Computed values

r²SCAN+rVV10 with HSE06 band edges run on HfSe3/ZrS2 van der Waals heterostructure finished: ΔEc (HfSe3 relative to ZrS2) = 0.326 eV
r2SCAN meta-GGA run on Sr4Cu in Pm-3m finished: spontaneous magnetization = 0.007 T, spin polarisation P(EF) = -13 %
r²SCAN+D3(BJ) run on tetragonal NbIn2 in P4/mmm finished: E_f = -0.1 eV/atom
r2SCAN meta-GGA run on (100)-oriented orthorhombic RbF·H2O surface in Pnma, top layer Rb, then F finished: mean in-plane tensile surface stress = -0.1 N/m
r2SCAN meta-GGA run on barite (BaSO4), 300 K finished: percentage ratio of third-order to harmonic forces under classical thermal sampling = 13
r²SCAN shifted to the HSE06 gap run on tetragonal Na2NbF6 in P4_2/mnm finished: real part of the refractive index at 589 nm with the electric field perpendicular to c = 1.45, refractive index nc at 589 nm = 1.47
r²SCAN + spin-orbit coupling run on monoclinic HfZrTiNi3PdAs4 in Pm, electrons in the conduction band (remark: The undoped crystal's own electrons and holes change the coefficient by 10 μV/K or more up to 10²¹ per cm³ at 300 K, up to 10²¹ at 600 K and up to 10²¹ at 900 K, and the second set's often at heavier doping and lower temperature too. Those values hang on the overlap, and on giving electrons and holes the same relaxation time. r2SCAN can close a real gap. HSE06 gives these bands no gap) finished: S at carrier concentration 1e+18 cm⁻³ and T = 300 K = -6 μV K⁻¹, S at carrier concentration 1e+19 cm⁻³ and T = 300 K = -7 μV K⁻¹, S at carrier concentration 1e+20 cm⁻³ and T = 300 K = -17 μV K⁻¹, S at carrier concentration 1e+21 cm⁻³ and T = 300 K = -70 μV K⁻¹
r2SCAN meta-GGA run on hexagonal Ba3MgRh2O9 in P6_3/mmc finished: C11 = 206 GPa, C12 = 74.7 GPa, C13 = 70.4 GPa, C33 = 207 GPa, C44 = 41.8 GPa
r²SCAN+rVV10 run on (110)-oriented monoclinic GeTe2 surface in C2/c, top layer Te, then Te and 2 Ge finished: γ_surf = 0.2 J/m^2
r²SCAN+U run on trigonal HgCrMoF6 in P-31c finished: magnetic moment at the Cr site = 2.43 Bohr magnetons, magnetic moment at the Mo site = 1.77 Bohr magnetons, magnetic moment at the F site = 0.04 Bohr magnetons
r²SCAN + spin-orbit coupling run on AgIn2AsS2 in I-4m2 (remark: The undoped crystal's own electrons and holes change the coefficient by 10 μV/K or more up to 10¹⁹ per cm³ at 600 K and up to 10²⁰ at 900 K, and the second set's often at heavier doping and lower temperature too. Those values, of which some even have their sign reversed, hang on the gap, and on giving electrons and holes the same relaxation time. r2SCAN usually makes a gap too narrow. HSE06 gives these bands a gap of 0.77 eV) finished: 300 K thermoelectric power (TEP) without doping = -335 μV K⁻¹, 600 K thermoelectric power (TEP) without doping = -163 μV K⁻¹, 900 K thermoelectric power (TEP) without doping = -115 μV K⁻¹
r²SCAN+rVV10 run on orthorhombic Cs2U2S5 in Cmce finished: EFG Vzz (Cs) = -11.1 ×10²¹ V/m², ηQ(Cs) = 0.42, unsigned quadrupole coupling constant (QCC) of Cs = 0.920 MHz, highest NQR transition frequency for Cs = 0.193 MHz
PBEsol+DMFT at 600 K with a fixed double counting, paramagnetic run on orthorhombic VSn2 in Fddd finished: band gap of the paramagnetic state from DMFT = 0.0 eV, DFT+DMFT mass enhancement factor = 1.47, electronic specific heat coefficient γ per formula unit from dynamical mean-field theory = 9.2 mJ/(mol K²), maximum DMFT instantaneous local moment √⟨m_z²⟩ = 2.00 Bohr magnetons, largest PM-state long-lived site magnetic moment along one axis calculated with DMFT = 0.52 Bohr magnetons
r2SCAN meta-GGA run on tetragonal Ba5Au2Ga in I4/mcm finished: E_f = -0.5 eV/atom
r2SCAN meta-GGA run on cubic MoFe4Ir in F-43m finished: n(Mo 4d) per atom summed over filled states = 5.3, occupied Mo 4d band center relative to the Fermi level = -2.86 eV, n(Fe 3d) per atom summed over filled states = 6.7, occupied Fe 3d band center relative to the Fermi level = -2.65 eV, n(Ir 5d) per atom summed over filled states = 8.0, occupied Ir 5d band center relative to the Fermi level = -3.13 eV
r²SCAN+rVV10 run on EuTiO3 in Pm-3m finished: C33 = 378 GPa, C44 = 108 GPa, C66 = 108 GPa [measured: C44 = 116.3 GPa (cubic perovskite, single crystal, 288 K, resonant ultrasound spectroscopy)]
the Bethe-Salpeter equation (on r²SCAN's bands, from G0W0's gap) run on triclinic NaPTeO5 in P-1 finished: calculated energy of the lowest optically active exciton (with Eg from G0W0) = 5.40 eV
r²SCAN+rVV10 run on Ra4SrBr10 in I4/m finished: distance to the convex hull = 32 meV/atom, cohesive energy = 4.03 eV/atom, D_calc = 5.11 g/cc, formation energy with SOC = -2.458 eV/atom
r2SCAN meta-GGA run on Cd3Zn4Se7 in R3, Hg substituting for Cd, 1 in 6 finished: cell parameter a = 10.96 Å, c-axis lattice parameter = 10.17 Å, average bond length at the dopant site (4 nearest neighbors) = 2.664 Å, relative change in volume per atom = 0.150 %
r2SCAN meta-GGA run on monoclinic Mg4Cu2Ga3 in C2/m finished: unscreened free-carrier plasma energy ħω_p = 5.85 eV, smallest principal value of unscreened ħω_p = 5.14 eV, first (lowest) plasmon energy = 13.44 eV, quasi-static Q_LSPR (−ε1/ε2) at 633 nm = 0.42, total solar absorptance of an opaque surface = 28 %, VLT (10 nm film) = 16 %
r²SCAN+rVV10 with HSE06 band edges run on P63/mmc Ti2AlC(0001) on P63/mmc Li3As(0001) (remark: this method failed a lab check: a barrier's change between two metals on one substrate) finished: φBn = -0.33 eV, φBp = 1.41 eV
r²SCAN+rVV10 with HSE06 band edges run on β-SnSe, Sn-on-Se antisite defect (SnSe) (remark: further charges may be stable; By its imaginary polar vibration the perfect crystal would distort at 0 K, and these numbers are for the undistorted form) finished: number of unpaired electrons (q = 0) = 0.00, number of unpaired electrons (q = -1) = 1, number of unpaired electrons (q = -2) = 0.00
r²SCAN+D3(BJ) run on monoclinic ZnN6 in P2_1/c finished: wavenumber of the lowest-lying optical phonon at the Brillouin zone centre (negative if imaginary) = 32.92 cm-1
r2SCAN meta-GGA run on BaH6F8 in P-62c finished: E_f = -2.2 eV/atom